Calculated properties

According to PBE+D3(BJ), rock-salt SnP [Fm-3m, no. 225] has a bulk modulus of 80 GPa.

According to r2SCAN, Cs2U2O7 [C2/m, no. 12] has a bulk modulus of 54 GPa.

According to PBEsol, ZrSi2 [Cmcm, no. 63] has a bulk modulus of 135 GPa.

According to PBEsol, V [Im-3m] has a bulk modulus of 198 GPa. In the lab, it shows a bulk modulus of 161.9 GPa (isothermal).

According to PBEsol, O3-NaRhO2 [R-3m, no. 166] has a bulk modulus of 129 GPa.

At the r2SCAN level, K3Os2O7 [I4/mmm, no. 139] shows a bulk modulus of 113 GPa.

At the r2SCAN level, BaAuGa [P63/mmc, no. 194] shows a bulk modulus of 47 GPa.

At the PBEsol level, marcasite-type RuAs2 [Pnnm, no. 58] shows a bulk modulus of 170 GPa.

According to PET-OMAD-S (machine-learned potential), HfGeO4 [I41/a] has a bulk modulus of 228 GPa. In the lab, it shows a bulk modulus of 242 GPa (high-pressure angle-dispersive powder X-ray diffraction).

According to PBEsol, zinc-blende GaAs (8 GPa) has a bulk modulus of 105 GPa. In the lab, GaAs (F-43m) at ambient pressure shows a bulk modulus of 75.5 GPa.

At the r2SCAN level, Al2CO [Pna21, no. 33] shows a bulk modulus of 165 GPa.

At the r2SCAN level, Sc2CuAl3 [P63/mmc] shows a bulk modulus of 100 GPa.

According to r2SCAN, ScInAlN3 [P3m1] has a bulk modulus of 219 GPa.

At the PBEsol level, ScAg2Mg [Fm-3m, no. 225] shows a bulk modulus of 83 GPa.

According to r2SCAN, BaTiF6 [R-3m, no. 166] has a bulk modulus of 59 GPa.

At the PET-OMat-S (machine-learned potential) level, Cu4SnN4 [P-43m, no. 215] shows a bulk modulus of 141 GPa.